DFT results

rhombohedral intermetallic Nb₃W₃Al₂ (R32, rhombohedral) was studied in r²SCAN, where its enthalpy of formation equals -0.14 eV/atom.

Within r2SCAN+rVV10, Hg3Cd (P63/mmc) is found to have an energy width of the hyperbolic regime of 0.00 eV, a chroma C* of 4, a L* of 89, an a* of 2, a b* of -3 and a minimum plasma energy over polarizations of 6.80 eV.

cubic cesium silver molybdenum chloride Cs₂AgMoCl₆ (Fm3̄m, cubic) was studied in GGA-PBE, where its density ρ equals 3.91 g/cc, its E_hull (compound itself excluded from the hull) equals 49 meV atom⁻¹ and its atomisation energy per atom equals 3.19 eV/atom.

rhombohedral Mn₂Se₂S (R3̄m, rhombohedral) was studied in r²SCAN, where its site magnetic moment (max.) equals 3.91 Bohr magnetons, its saturation magnetisation μ_0M_s equals 0.91 T, its absolute DOS spin polarization at EF equals 100 % and its energy of the lowest non-ferromagnetic order relative to the ferromagnetic state equals 10 meV per magnetic atom.

Within r2SCAN+rVV10, trigonal yttrium magnesium palladium antimonide Y₂Mg₃PdSb₄ (P3̄m1, trigonal) is found to have an average volume per atom of 27.3 Å^3/atom.

Cr4FeGaSi2 (I4/mcm) (double counting: fixed, kelvin: 600) was studied in PBEsol+DMFT at 600 K with a fixed double counting, where its relative DMFT spectral weight of the magnetic ions at the poorer gap edge (taken as 0 for no gap or a gap set by a wide band) equals 0.0 %.

In the lab, YS (Fm-3m) shows a = 5.489 Å (powder X-ray diffraction) and a density of 4.95 g/cm³. Within GGA-PBEsol, B1 yttrium monosulphide is found to have a unit-cell edge length a of 5.458 Å, a density ρ of 4.942 g/cc, an average nearest-neighbor distance of 2.729 Å and an average distance between S and its 6 nearest neighbours of 2.729 Å.

Within r²SCAN, tetragonal ordered Hf₀.₂₅Zr₀.₇₅N (I4/mmm, tetragonal) is found to have a N(E) within ~0.2 eV of EF of 0.305 states/eV per atom, a Voigt–Reuss–Hill shear modulus of 161.0 GPa, a modulus of elasticity (Hill average) of 402.4 GPa, a C11 of 570.8 GPa, a C12 of 117.6 GPa and a C13 of 117.8 GPa.

Within r²SCAN, CoCuAl3 (P3m1) is found to have a N(E) within ~0.2 eV of EF of 0.248 states/eV per atom, a Voigt–Reuss–Hill shear modulus of 93.55 GPa, a modulus of elasticity (Hill average) of 228.3 GPa, a C11 of 255.6 GPa, a C12 of 81.79 GPa and a C13 of 62.35 GPa.

As measured, unstrained ZnS (zinc blende, F-43m) has a band gap of 3.7 eV. Within GW (G₀W₀@PBE), zinc-blende ZnS (F-43m) (-3% biaxial strain in the (001) plane) is found to have a calculated lowest direct band-gap energy E_dir of 3.398 eV.

trigonal PbCdTeO₆ (P312, trigonal) was studied in AFQMC on cohesion (against r2SCAN), where its cohesive energy correction ΔE_coh from AFQMC equals 0.06 eV/atom.

Mg5SeS4 (R-3m) was studied in HSE, where its calculated direct band gap equals 3.95 eV.

Within r2SCAN+rVV10, tetragonal TlInPo₂ (I4/mcm, tetragonal) is found to have a calculated direct band gap of 0.53 eV.

orthorhombic potassium copper platinum sulfide KCuPtS₃ (Cmcm, orthorhombic) was studied in r²SCAN, where its average volume per atom equals 20.6 Å^3/atom.

Within r2SCAN with independent particles and HSE06's gap, at 532 nm, AgAlO2 (I-42d) (gap: HSE06, wavelength: 532, thickness: 500) is found to have a refractive index at 532 nm (for photon energies below the direct gap) of 1.96 and an optical birefringence at λ = 532 nm (provided ħω is below the direct bandgap) of 0.015.

Within PBE, for the best-conducting or the mean polarisation, cubic intermetallic BaIn (Pm3̄m, cubic) (wavelength: 633, thickness: 10) is found to have a lowest plasmon energy for the electric field along the most conductive direction or averaged over directions of 8.88 eV.

SCl4 (P-1) was studied in r2SCAN+D4, where its enthalpy of formation equals -0.28 eV/atom.

In experiments on NaBr (Fm-3m), the band gap is 7.5 eV (rock-salt, approximate). NaCl-type sodium bromide was studied in HSE06@PBE, where its calculated lowest direct band-gap energy E_dir equals 5.338 eV.

TiFeOsSi (P4/nmm) (temperature: 300) was studied in PET-OMat, where its lattice thermal conductivity (LTC) along the highest-LTC direction, MLFF-based BTE, 300 K equals 18.98 W/(m·K), its phonon thermal conductivity κph in the direction where it is lowest, from the Boltzmann equation with an ML potential at room temperature equals 14.21 W/(m·K), its κL anisotropy (max/min) at room temperature from the phonon BTE with an ML potential equals 1.34, its isotopically pure mean κL at room temperature (MLIP, BTE) equals 18.09 W/(m·K), its mean relative phonon linewidth at room temperature (BTE, machine-learning potential) equals 0.5 % and its cutoff MFP giving half of the total lattice thermal conductivity at room temperature by the BTE with a machine-learned force field equals 24.1 nm.

When LaMnO3 (Pnma) is measured, the density is 6.57 g/cm³. When LaMnO3 (perovskite, Pnma) is measured, the cohesive energy is 6.084 eV per atom. Within r²SCAN, orthorhombic lanthanum manganese oxide (Imma, orthorhombic) is found to have a density ρ of 6.71 g/cc, an atomisation energy per atom of 6.14 eV/atom and a density of states at the Fermi level of 0.095 per eV per atom.

As measured, unstrained ZnO (zinc blende, F-43m) has a band gap of 3.27 eV. ZnO (F-43m) (+1.5% biaxial strain in the (001) plane) was studied in GGA-PBEsol, where its calculated E_gap equals 0.55 eV.

tetragonal sodium gold phosphide NaAu₂P (I4₁/amd, tetragonal) was studied in r2SCAN+rVV10, where its average volume per atom equals 21.0 Å^3/atom.

Within GGA-PBE, hexagonal tungsten dinitride (P6₃/mmc, hexagonal) (-1.2% strain applied along the [0001] axis) is found to have a lowest optical phonon frequency at Γ (imaginary shown as negative) of 120.2 cm⁻¹, an average high-frequency dielectric constant of 14.12 and a directionally averaged long-wavelength refractive index of 3.758.

orthorhombic copper magnesium aluminum selenide CuMg₂AlSe₄ (Pmn2₁, orthorhombic) was studied in HSE, where its calculated direct band gap equals 2.79 eV.

Within r2SCAN with spin-orbit coupling, monoclinic bismuth(I) bromide (C2/m, monoclinic) is found to have a VB-edge spin splitting Δv from r2SCAN of 0.000 meV, a Rashba parameter at the VBM (r2SCAN) of 0.00 eV Å, a r2SCAN spin splitting at the conduction band minimum of 0.000 meV, a r2SCAN Rashba coefficient αR at the CBM of 0.00 eV Å and a valley splitting energy at the top of the valence band with the r2SCAN meta-GGA of 0.000 meV.

Within r²SCAN, MgTcB4 (Pbam) (remark: the magnetic order is undecided) is found to have a site magnetic moment (max.) of 0.15 Bohr magnetons, a saturation magnetisation μ_0M_s of 0.04 T, an absolute DOS spin polarization at EF of 11 % and an energy of the lowest non-ferromagnetic order relative to the ferromagnetic state of 1 meV per magnetic atom.

monoclinic Mg₂I₂O₉ (Cm, monoclinic) was studied in r²SCAN, where its enthalpy of formation equals -0.98 eV/atom.

Within r2SCAN+U, monoclinic nickel manganese fluoride Ni₂Mn₃F₁₀ (C2/m, monoclinic) is found to have a density ρ of 4.34 g/cc and an E_hull (compound itself excluded from the hull) of 40 meV atom⁻¹.

Experiment gives TlBS2 (R-3m) a volume of 20.49 Å³/atom (diffraction). rhombohedral TlBS₂ (R3̄c, rhombohedral) was studied in r2SCAN+rVV10, where its average volume per atom equals 24.0 Å^3/atom.

In experiments on V3Sb (Pm-3n), the volume is 14.71 Å³/atom (diffraction). A15 V₃Sb was studied in MACE-MPA-0 (machine-learned potential), where its average volume per atom equals 15.1 Å^3/atom.

orthorhombic calcium thulium nickel germanide CaTmNiGe₃ (Cmmm, orthorhombic) (compare: mixture) was studied in PBEsol against the same mixture, where its ΔE vs. competing-phase mixture (PBEsol) equals 60 meV atom⁻¹.

Within HSE, tetragonal strontium magnesium phosphide SrMg₂P₂ (I4/mmm, tetragonal) is found to have a total magnetic moment per atom of 0.00 μ_B/atom.